Calculations on SrZn5 in P6/mmm with PET-OMAD-S (machine-learned potential) yield a softest optical mode frequency at q = 0 (negative if unstable) of 91.50 cm^-1, an α_V/3 (300 K) of 22.86 ppm/K, a CTE perpendicular to c at 300 K of 26.40 ppm/K, an α_c at 300 K of 15.79 ppm/K, an average Grüneisen parameter at 300 K of 1.897 and a C_p(300 K) of 150.60 J/(mol K).

Calculations on FeSe2 in Pa-3 with GGA-PBEsol yield a softest optical mode frequency at q = 0 (negative if unstable) of 144.1 cm^-1, an α_V/3 (300 K) of 8.770 ppm/K, an average Grüneisen parameter at 300 K of 1.573, a C_p(300 K) of 68.70 J/(mol K) and a S at 298.15 K of 76.47 J/(mol K). As measured, FeSe2 (Pnnm) has a heat capacity of 72.9 J/(mol K) (298.15 K, quoted from a thermodynamic data assessment). As measured, FeSe2 (ferroselite, Pnnm) has a standard entropy of 20.76 cal/(mol K) (298 K).

With PET-OMAD-S (machine-learned potential), we obtain for Heusler AlPd2Sc in Fm-3m a softest optical mode frequency at q = 0 (negative if unstable) of 95.64 cm^-1, an α_V/3 (300 K) of 14.19 ppm/K, an average Grüneisen parameter at 300 K of 2.272, a C_p(300 K) of 96.68 J/(mol K) and a S at 298.15 K of 141.96 J/(mol K).

Calculations on CdHgSeTe in Pmm2 with GGA-PBEsol yield a softest optical mode frequency at q = 0 (negative if unstable) of 24.51 cm^-1, an average Grüneisen parameter at 300 K of 0.433, a C_p(300 K) of 97.40 J/(mol K) and a S at 298.15 K of 194.96 J/(mol K).

With PET-OMAD-S (machine-learned potential), we obtain for GaInP2 in P3m1 a softest optical mode frequency at q = 0 (negative if unstable) of 56.70 cm^-1, an α_V/3 (300 K) of 4.391 ppm/K, a CTE perpendicular to c at 300 K of 5.663 ppm/K, an α_c at 300 K of 1.847 ppm/K, an average Grüneisen parameter at 300 K of 0.564 and a C_p(300 K) of 89.64 J/(mol K).

With PET-OMAD-S (machine-learned potential), we obtain for cubic Laves phase LaNi2 a softest optical mode frequency at q = 0 (negative if unstable) of 97.05 cm^-1, an α_V/3 (300 K) of 15.99 ppm/K, an average Grüneisen parameter at 300 K of 2.099, a C_p(300 K) of 74.25 J/(mol K) and a S at 298.15 K of 118.38 J/(mol K). In the lab, LaNi2 (phase not stated) shows a heat capacity of 77.06 J/(mol K) (298.15 K) and a standard entropy of 121.95 J/(mol K) (298.15 K, heat capacity integration).

Calculations on CsTe2Y in R-3m with PET-OMAD-S (machine-learned potential) yield a softest optical mode frequency at q = 0 (negative if unstable) of 54.07 cm^-1, an α_V/3 (300 K) of 17.13 ppm/K, a CTE perpendicular to c at 300 K of 15.56 ppm/K, an α_c at 300 K of 20.25 ppm/K, an average Grüneisen parameter at 300 K of 1.346 and a C_p(300 K) of 100.00 J/(mol K).

With PET-OMAD-S (machine-learned potential), we obtain for CaCu5-type Cu5Y in P6/mmm a softest optical mode frequency at q = 0 (negative if unstable) of 39.57 cm^-1, an α_V/3 (300 K) of 12.45 ppm/K, an average Grüneisen parameter at 300 K of 1.527, a C_p(300 K) of 144.84 J/(mol K) and a S at 298.15 K of 213.78 J/(mol K).

With PET-OMAD-S (machine-learned potential), we obtain for CdHgS2 in P-4m2 a softest optical mode frequency at q = 0 (negative if unstable) of 33.22 cm^-1, an α_V/3 (300 K) of 2.993 ppm/K, an average Grüneisen parameter at 300 K of 0.344, a C_p(300 K) of 93.48 J/(mol K) and a S at 298.15 K of 162.16 J/(mol K).

With PET-OMAD-S (machine-learned potential), we obtain for CaPd5 in P6/mmm a softest optical mode frequency at q = 0 (negative if unstable) of 59.90 cm^-1, an α_V/3 (300 K) of 10.19 ppm/K, an average Grüneisen parameter at 300 K of 1.811, a C_p(300 K) of 145.14 J/(mol K) and a S at 298.15 K of 221.58 J/(mol K).

Calculations on Al2InNP2 in P3m1 with GGA-PBEsol yield a softest optical mode frequency at q = 0 (negative if unstable) of 71.02 cm^-1, an α_V/3 (300 K) of 3.704 ppm/K, a CTE perpendicular to c at 300 K of 4.379 ppm/K, an α_c at 300 K of 2.353 ppm/K, an average Grüneisen parameter at 300 K of 0.589 and a C_p(300 K) of 121.68 J/(mol K).

Calculations on tetragonal H2Hf with PET-OMAD-S (machine-learned potential) yield a softest optical mode frequency at q = 0 (negative if unstable) of 1101 cm^-1, an α_V/3 (300 K) of 4.613 ppm/K, an average Grüneisen parameter at 300 K of 1.085, a C_p(300 K) of 30.06 J/(mol K) and a S at 298.15 K of 42.09 J/(mol K).